Crystal & Symmetry & System & measured & Functional & Remark & Result \\
\hline
BaPd$_{2}$In$_{5}$ & Immm, No. 71 & - & - & DFT-r2SCAN & - & DOS(E$_{F}$) 0.29 per eV per atom \\
C$_{28}$H$_{22}$N$_{2}$O$_{18}$Sm$_{2}$ & P-1, No. 2 & vacant H site, 2i position, fractional coordinates 0.43, 0.39, 0.93 & - & r2SCAN+rVV10 with HSE06 band edges & - & number of unpaired electrons in the 0 charge state 1; number of unpaired electrons in the -1 charge state 0.00 \\
Sr$_{4}$SSe$_{3}$ & P4/mmm, No. 123 & - & - & SevenNet-l3i5 (machine-learned potential) & - & formation enthalpy -2.08 eV atom⁻¹ \\
CsNaBe2F6 & C2/c & - & - & DFT-r2SCAN & - & hole mass 25° off the ab-plane normal 1.4 mₑ; m$_{h}$* along b 14 mₑ; hole effective mass along [10−1] 17 mₑ \\
KNiP$_{3}$O$_{9}$ & R3, No. 146 & - & - & r2SCAN+U & - & electron effective mass in the ab plane 22 mₑ; electron effective mass along c 29 mₑ \\
K$_{2}$AgSb$_{3}$O$_{9}$ & Pn-3, No. 201 & N substitutional on O, Wyck. 24h, x/a = 0.04, y/b = 0.09, z/c = 0.75 & - & DFT-HSE06 & - & acceptor ionization energy (−1/0) 1.79 eV; E$_{c}$ − ε(−1/0) 1.13 eV \\
LuBiO$_{4}$ & P2/c, No. 13 & - & - & DFT-r2SCAN & - & largest ω$_{LO}$ among the polar modes 628 1/cm \\
W2Mo2CrN5 & P3m1 & at 10 GPa & - & optB88-vdW & - & density of states within about 0.4 eV of the Fermi energy 0.625 states/eV per atom \\
Li$_{3}$InTe$_{3}$ & Cmc2$_{1}$, No. 36 & - & - & r2SCAN+rVV10 & - & magnetic moment 0.00 μB/atom \\
Ti$_{4}$Mn$_{3}$Ga & P4/mmm, No. 123 & - & - & DFT-r2SCAN & - & reflectivity at 450 nm 54 %; reflectivity at 550 nm 55 %; reflectivity at 633 nm 54 %; reflectivity at 650 nm 54 % \\
YCO & C2/m, No. 12 & lattice fixed to that of LaCO & - & DFT-HSE06 & - & calculated energy band gap 4.83 eV \\
Ti2InC & P63/mmc & holes & - & r2SCAN + spin-orbit coupling & The undoped crystal's own electrons and holes change the coefficient by 10 μV/K or more up to 10²¹ per cm³ at 300 K, up to 10²¹ at 600 K and up to 10²¹ at 900 K, and the second set's often at heavier doping and lower temperature too. Those values hang on the overlap, and on giving electrons and holes the same relaxation time. r2SCAN can close a real gap. HSE06 gives these bands no gap & highest power factor normalised by the relaxation time at 300 K 1.4 ×10¹⁰ W/(m K² s); highest power factor normalised by the relaxation time at 600 K 5.2 ×10¹⁰ W/(m K² s); highest power factor normalised by the relaxation time at 900 K 12 ×10¹⁰ W/(m K² s) \\
Ge(SeO3)2 & Pa-3 & interstitial H, in the growth that favours it most & - & r2SCAN with HSE06 band edges & - & defect formation energy with E$_{F}$ halfway between the VBM and CBM 0.82 eV \\
MnFeSn & Cmcm, No. 63 & - & - & DFT-r2SCAN & - & D(E$_{F}$) with spin-orbit interaction 0.46 per eV per atom \\
La$_{2}$FeGaO$_{6}$ & P2$_{1}$/c, No. 14 & - & - & r2SCAN+U & - & slope of E$_{g}$ versus pressure -7.5 meV/GPa; calculated dE_g/d ln V 1.31 eV; calculated volume deformation potential of the minimum direct band gap 1.31 eV; relative change in magnetic moment per unit volumetric strain, (dM/M)/(dV/V) 0.03; bulk modulus −V(∂P/∂V) 176 GPa \\
CsRbAu$_{2}$O$_{2}$ & Amm2, No. 38 & - & - & r2SCAN+rVV10 & - & energy separation between the two highest valence bands 0.05 eV \\
Ag$_{5}$Al & Pmmn, No. 59 & - & - & DFT-r2SCAN & - & plasma energy 7.55 eV; r.m.s. Fermi speed 11.6 ×10⁵ m/s; bulk resistivity × electron mean free path 10.5 ×10⁻¹⁶ Ω m²; minimum plasma energy ħω_p 7.23 eV; largest principal plasma frequency 8.09 eV; best-axis ρλ 9.17 ×10⁻¹⁶ Ω m² \\
Ba$_{2}$ZnZrS$_{5}$ & Cmc2$_{1}$, No. 36 & - & - & r2SCAN + spin-orbit coupling & The undoped crystal's own electrons and holes change the coefficient by 10 μV/K or more up to 10¹⁸ per cm³ at 900 K, and the second set's often at heavier doping and lower temperature too. Those values hang on the gap, and on giving electrons and holes the same relaxation time. r2SCAN usually makes a gap too narrow. HSE06 gives these bands a gap of 1.78 eV & undoped conductivity σ along lattice vector a divided by scattering time τ at 600 K 9.9e-05 ×10¹⁸ per Ω m s; undoped conductivity σ along lattice vector a divided by scattering time τ at 900 K 0.010 ×10¹⁸ per Ω m s; σ$_{bb}$/τ at zero doping and T = 600 K 9.2e-06 ×10¹⁸ per Ω m s; σ$_{bb}$/τ at zero doping and T = 900 K 0.00069 ×10¹⁸ per Ω m s; intrinsic σ/τ along c at 600 K 3.4e-05 ×10¹⁸ per Ω m s; intrinsic σ/τ along c at 900 K 0.0031 ×10¹⁸ per Ω m s \\
Si0.28125Ge0.71875/Si0.96875Ge0.03125 on Si(001) & - & - & - & HSE06 + spin-orbit coupling & - & conduction band offset of Si$_{0.96875}$Ge$_{0.03125}$ with respect to Si$_{0.28125}$Ge$_{0.71875}$ -0.253 eV; valence band offset of Si$_{0.28125}$Ge$_{0.71875}$ with respect to Si$_{0.96875}$Ge$_{0.03125}$ 0.720 eV; calculated band gap E$_{g}$ of Si$_{0.28125}$Ge$_{0.71875}$ 0.630 eV; calculated band gap E$_{g}$ of Si$_{0.96875}$Ge$_{0.03125}$ 1.097 eV \\
PbAs$_{2}$O$_{6}$ & P-31m, No. 162 & interstitial As & - & DFT-HSE06 & - & ε(+1/+3) − E$_{v}$ 1.54 eV; E$_{c}$ − ε(+1/+3) 2.32 eV; ε(0/+1) − E$_{v}$ 2.54 eV; donor ionization energy (0/+1) 1.32 eV; acceptor ionization energy (−1/0) 2.72 eV; E$_{c}$ − ε(−1/0) 1.14 eV \\
SrO$_{3}$ & Aea2, No. 41 & - & - & DFT-r2SCAN & signs depend on the cell's orientation & d15 coefficient 16.2 pC/N; d24 coefficient 17.3 pC/N; d31 coefficient 0.9 pC/N; d32 coefficient 12.4 pC/N; d33 coefficient -16.6 pC/N \\
cubic TiS2 & Fd-3m & - & TiS2 (C2/m): volume = 39.12 Å³/atom (diffraction) & PET-OMat-S (machine-learned potential) & - & V/N 19.8 Å³/atom \\
ScTaFe$_{2}$ & P4/mmm, No. 123 & - & - & DFT-r2SCAN & - & reflectivity at 450 nm 52 %; reflectivity at 550 nm 49 %; reflectivity at 633 nm 53 %; reflectivity at 650 nm 54 % \\
Hg$_{0.1875}$Zn$_{0.8125}$S$_{0.8125}$Te$_{0.1875}$/Ge heterojunction, strained to Ge (110) & - & - & - & HSE06 + spin-orbit coupling & - & valence band offset of Hg$_{0.1875}$Zn$_{0.8125}$S$_{0.8125}$Te$_{0.1875}$ with respect to Ge -1.318 eV; calculated band gap E$_{g}$ of Hg$_{0.1875}$Zn$_{0.8125}$S$_{0.8125}$Te$_{0.1875}$ 1.873 eV; calculated band gap E$_{g}$ of Ge 0.716 eV \\
La$_{2}$PtCuAu & P2$_{1}$/m, No. 11 & - & - & DFT-r2SCAN & - & Re(ε) at 633 nm -2.8; imaginary permittivity ε″ at 633 nm 14 \\
BiSeBr & P6$_{3}$mc, No. 186 & - & - & r2SCAN+rVV10 & - & average electron effective mass 0.37 mₑ \\
Ag6SF5 & C2/m & - & - & DFT-r2SCAN & - & magnetic moment 0.00 μB/atom \\
Y$_{2}$Cu$_{3}$In & Fmmm, No. 69 & - & - & DFT-r2SCAN & - & average Bader volume of Y 16.3 Å^3; average Bader volume of Cu 20.4 Å^3; average Bader volume of In 27.3 Å^3 \\
MnScInBr$_{6}$ & P312, No. 149 & - & - & DFT-HSE06 & - & calculated smallest direct gap 3.04 eV \\
K2AgNbS4 & Fddd & - & - & DFT-r2SCAN & - & calculated density 3.02 g/cm³; E$_{hull}$ (compound itself excluded from the hull) -2 meV/atom; cohesive energy 4.03 eV atom⁻¹ \\
ThRb₂F₆ & P-62m, #189 & conduction electrons & - & r2SCAN + spin-orbit coupling & - & thermopower S with 1e+18 carriers/cm³ at 300 K -593 μV/K; thermopower S with 1e+19 carriers/cm³ at 300 K -396 μV/K; thermopower S with 1e+20 carriers/cm³ at 300 K -211 μV/K; thermopower S with 1e+21 carriers/cm³ at 300 K -76 μV/K \\
Pm-3m PbTiO3(100) on Fm-3m GeTe(100) & - & - & - & r2SCAN+rVV10 & - & work of separation W$_{sep}$ 0.64 J/m²; shortest nearest-neighbor distance across the interface 1.83 Å; interfacial dipole shift -1.48 eV \\